We ran PBEsol+DMFT on PrFe2C2 (space group I4/mmm) and found that its largest long-lived d-shell local moment in the paramagnetic state is 0.171 μ_B, its largest instantaneous d-electron local moment is 1.696 μ_B and its quasiparticle mass enhancement is 1.232.
When β-Al2TiO5 is calculated with r2SCANh, the enthalpy of formation is -3.3 eV/atom. Experiment gives it a formation enthalpy of -2607 kJ/mol (298 K).
When a Se-site vacancy (V_Se) in tetragonal Mg2TeSe (space group I-42d) (in the growth regime where the defect forms most readily) is calculated with r2SCAN+rVV10 with HSE06 band edges (remark: further charges may be stable), the ΔHf (EF = E_VBM + Eg/2) is 1.55 eV.
When monoclinic WTi3Mo2C6(100) (space group C2/m) (13.7-Å-thick slab) is calculated with optB88-vdW, the DOS within ~0.2 eV of EF is 0.400 states/eV per atom.
When C18H20Br2N4O6 (space group P-1) is calculated with r2SCAN+rVV10, the C 2p electron count per atom (filled states) is 2.6, the C 2p-band center vs. VBM (occupied states) is -5.11 eV, the H 1s electron count per atom (filled states) is 0.6, the H 1s-band center vs. VBM (occupied states) is -5.59 eV, the O 2p electron count per atom (filled states) is 4.6 and the O 2p-band center vs. VBM (occupied states) is -3.56 eV.
When monoclinic Li4Sr2CaSi2N6 (space group Cm) (site: Sr) is calculated with an estimate of Ce³⁺'s light (PBEsol ΔSCF and a learned potential's force constants), the estimated Stokes shift of the Ce³⁺ emission is 0.29 eV and the est. emission FWHM per band (Ce³⁺ doublet, 300 K) is 222 meV.
We ran HSE06 on a P-site vacancy (V_P) in tetragonal BeCdGe2P4 (space group I-4) and found that its (+/0) donor level above the valence band is 0.30 eV, its (+/0) donor level below the conduction band is 1.41 eV, its (0/−) acceptor level above the valence band is 0.72 eV and its (0/−) acceptor level below the conduction band is 1.00 eV.
When Chevrel-phase LuMo6Se8 is calculated with r²SCAN, the average volume of lutetium atoms by Bader partitioning is 15.7 Å^3, the average volume of molybdenum atoms by Bader partitioning is 14.1 Å^3 and the average volume of selenium atoms by Bader partitioning is 25.6 Å^3.
We ran r²SCAN on Sc6NiP2 (space group P-62m) and found that its optical dielectric constant (real part, 633 nm) is 0.56 and its absorptive part ε2 of the complex permittivity for 633 nm light is 12.
We ran Boltzmann equation in r2SCAN on LiPN2 (space group I-42d) (temperature: 300) and found that its Tr(κL)/3 at 300 K from DFT (r2SCAN) and the Boltzmann transport equation is 44.52 W/m·K, its 300 K lattice thermal conductivity (LTC) in the lowest-κ direction from r2SCAN Boltzmann transport calculations is 43.21 W/m·K, its ratio of maximum to minimum directional lattice thermal conductivity at 300 K from the Boltzmann transport equation with the r2SCAN functional is 1.09, its mean relative phonon linewidth at 300 K (BTE, r2SCAN) is 0.50 % and its wave-like tunneling fraction of the lattice thermal conductivity at 300 K from the Boltzmann transport equation with r2SCAN is 1.00 %.
When tetragonal Ta2Ni9Sn (space group P4/mmm) is calculated with r²SCAN, the d ln μ/d ln V of the magnetic moment μ is 3.12 and the hydrostatic bulk modulus is 213 GPa.
When triclinic BeAg2SiTe3S (space group P1) is calculated with r²SCAN, the mean atomic volume is 26 Å3/atom.
When the Cu–vacancy pair moving on the Nb sublattice in bcc Nb is calculated with r²SCAN, the migration barrier in all three dimensions is 1.05 eV, the maximum E_saddle among steps that move the dopant is 1.05 eV, the activation energy for diffusion is 3.53 eV, the vacancy formation energy is 2.82 eV and the solute-vacancy binding energy (positive = attractive) is 0.34 eV.
We ran HSE06 + SOC on mobile holes (h⁺) in orthorhombic GeS2 (space group Fdd2) (remark: The holes are so heavy that they may hop rather than move in bands, which the calculation assumes) and found that its thermopower at 900 K for a doping level of 1e+18 cm⁻³ is 851 μV K⁻¹, its thermopower at 900 K for a doping level of 1e+19 cm⁻³ is 653 μV K⁻¹, its thermopower at 900 K for a doping level of 1e+20 cm⁻³ is 455 μV K⁻¹ and its thermopower at 900 K for a doping level of 1e+21 cm⁻³ is 256 μV K⁻¹.
We ran r²SCAN on Th2Cu4GaSi3 (space group P-4m2) and found that its electric field gradient Vzz at Th is 14.1 ×10²¹ V/m², its asymmetry parameter of the electric field gradient at Th is 0.42, its Th NQCC (absolute value) is 1058 MHz, its highest Th NQR frequency is 307 MHz, its electric field gradient Vzz at Ga is -9.99 ×10²¹ V/m² and its asymmetry parameter of the electric field gradient at Ga is 0.00.
When orthorhombic Sc4Bi3As (space group Cmmm) is calculated with r2SCAN+rVV10, the stiffness matrix element C44 is 30.2 GPa, the stiffness matrix element C55 is 67.8 GPa and the stiffness matrix element C66 is 29.4 GPa.
When Hf2Ru5GeB2 (space group P4/mbm) is calculated with r²SCAN, the density of states at the Fermi energy is 0.35 per eV per atom.
When Y3NiLi2Al3 (space group P-62m) is calculated with r²SCAN, the DOS within ~0.2 eV of EF is 0.502 states/eV per atom, the DOS spin polarization near EF is -23.79 % and the largest atomic spin magnetic moment is 0.223 μ_B.
We ran r²SCAN on monoclinic Zr6As2O (space group C2/m) and found that its worst-axis ρ0λ is 40.0 ×10⁻¹⁶ Ω m².
We ran r²SCAN on tetragonal YVO4 (space group P4/nbm) and found that its enthalpy of formation is -3.3 eV/atom.
We ran r2SCAN+rVV10 on monoclinic Pd7Se2 (100) with an orthorhombic Cu3Sn (100) overlayer and found that its interfacial work of separation is 2.44 J/m^2, its smallest cross-interface atomic separation is 2.55 Å and its contact potential is -0.403 eV.
When tetragonal Ni5InAs (space group P4/mmm) is calculated with r²SCAN, the 400–700 nm absorption cross section per volume of a sphere in water in the small-particle limit is 20 μm²/μm³ and the 700–1350 nm absorption cross section per volume of a sphere in water in the small-particle limit is 3.7 μm²/μm³.
We ran r²SCAN on Ba2Au3ZnGe4 (space group P-4m2) and found that its average volume of barium atoms by Bader partitioning is 25.2 Å^3, its average volume of gold atoms by Bader partitioning is 25.4 Å^3, its average volume of zinc atoms by Bader partitioning is 17.0 Å^3 and its average volume of germanium atoms by Bader partitioning is 20.3 Å^3.
We ran r²SCAN on a neutral P-site vacancy (V_P) (site 1 of 3) in orthorhombic Nb8As3P5 (space group Cmm2) (supercell of 32 atoms) and found that its DOS within ~0.4 eV of EF is 0.347 states/eV per atom.